compound, symmetry, case, theory, result, measured
TaBS, "P-3m1, #164", -, r2SCAN+rVV10, ΔE_f -1.0 eV per atom, -
Li7Cu5Ta4O16, "P2, #3", -, DFT (r2SCAN), ρ 6.52 g/cm³; crystal binding energy relative to isolated atoms 5.58 eV per atom, -
ordered CuSe0.5S0.5, "P-4m2, #115", -, DFT (r2SCAN), ΔE_f -0.2 eV per atom, -
As-doped GaN, -, -, VASP (HSE06 on PBE+U geometries), transition level referenced to the VBM 0.5868 eV; DLTS peak temp. 284 K; PL energy 2.40 eV; radiative electron-capture coefficient C_n 6.06 10⁻¹³ cm³/s, -
ZnNiCo3O8, "R3m, #160", -, r2SCAN+U, volume 10 Å³ per atom, -
MnCoGa2, I4/mmm, -, DFT (r2SCAN), ρ 8.00 g/cm³; crystal binding energy relative to isolated atoms 3.54 eV per atom; Fermi-level density of states 0.26 per eV per atom, -
BaAlF5, P212121, "gap: HSE06, wavelength: 589, thickness: 500", "r2SCAN with independent particles and HSE06's gap, where absorption reaches 1 per μm", photon energy at α = 1 × 10⁴ cm⁻¹ 10.17 eV, -
rorisite (CaFCl), "P4/nmm, #129", -1.5% biaxial strain in the (001) plane, PET-OMat-S (machine-learned potential), volume 18 Å³ per atom, unstrained CaFCl (P4/nmm): volume = 17.23 Å³/atom (diffraction)
zinc-blende CdTe, F-43m, +1% biaxial strain in the (001) plane, PET-OMAD-S+D3(BJ) (machine-learned potential), total energy per atom referenced to zero strain 0.714 meV/atom; ⟨σ_∥⟩ (tension positive) 0.348 GPa, -
mercurous chloride (HgCl), "I4/mmm, #139", on the lattice of HgBr, r2SCAN+D3(BJ), computed bandgap 3.1 eV, unstrained HgCl (I4/mmm): band gap = 3.5 eV
NbW, "Pm-3m, #221", 1 + 1 superlattice, DFT (PBEsol), DOS near E_F (about ±0.4 eV) 0.622 states/eV per atom; orientationally averaged unscreened plasma frequency 8.350 eV; direction-averaged ρλ 6.686 10⁻¹⁶ Ω m², -
NaCaBi, "P4/nmm, #129", -, hybrid DFT (HSE06), computed bandgap 1.1 eV, -
4H-cadmium iodide, -, "2D form, 2 layers", PBE+D3(BJ), cleavage energy 0.2 J/m2, -
Ca3MgNb2O9, "P3c1, #158", -, hybrid DFT (HSE06), computed direct gap E_g^dir 5.08 eV, -
MoSi2-type Ti2Pd, "I4/mmm, #139", +1.5% biaxial strain in the (001) plane, DFT (PBEsol), softest optical mode frequency at q = 0 (negative if unstable) 152.4 cm^-1; phonon contribution to the basal-plane electrical resistivity at 300 K 14.36 uOhm cm; phonon-limited resistivity along the c axis at 300 K 19.63 uOhm cm; electron-phonon coupling constant λ 0.284; electron mean free path at 300 K 7.632 nm, -
Ni4Sb, "C2/c, #15", -, DFT (r2SCAN), volume 12 Å³ per atom, -